Computed values

(110) chalcopyrite CuInSe₂ surface in I4̄2d, #122, 4.1-Å-thick slab / DFT-PBEsol / surface electron affinity: 4.03 eV [expt.: CuInSe2 (chalcopyrite, I-42d): surface electron affinity 4.48 eV]
B1 N1 in Fmm2, #42, (010) biaxial strain, ε_∥ = +1%, ε_⊥ = 0 / rev-vdW-DF2 / mean nearest-neighbour (NN) spacing: 1.465 Å / shortest N nearest-neighbour distance: 1.465 Å / maximum distance from N to its first-shell neighbors: 1.465 Å
O4 Sb1 V1 in I4₁/a, #88 / DFT-r2SCAN / magnetic moment per atom: 0.00 μB per atom
Ni2 Si2 Zr1 in I4/mmm, #139 / r2SCAN, from the optical spectrum / plasma frequency ω_p of the free electrons: 5.33 eV
Cl3 Fe2 in Cm, #8, double counting: fixed, kelvin: 600 / PBEsol+DMFT at 600 K with a fixed double counting / minimum of the magnetic-ion character at the VBM and at the CBM (DMFT, 0 if gapless or if the gap is set by a wide band): 2 %
MgNi(OH)6 in R3 / r2SCAN+rVV10 / crystallographic density D_x: 3.11 g/cm3 / decomposition energy ΔE_d (compound minus competing phases): 24 meV/atom / crystal binding energy relative to isolated atoms: 4.02 eV atom⁻¹
NiHfSe2 in P3m1 / DFT-r2SCAN / ΔH_f: -1.02 eV atom⁻¹
Zn₂SiO₄-II / DFT-r2SCAN / average volume per atom: 11.3 A^3/atom [expt.: Zn2SiO4 (R-3): volume 12.46 Å³/atom (diffraction)]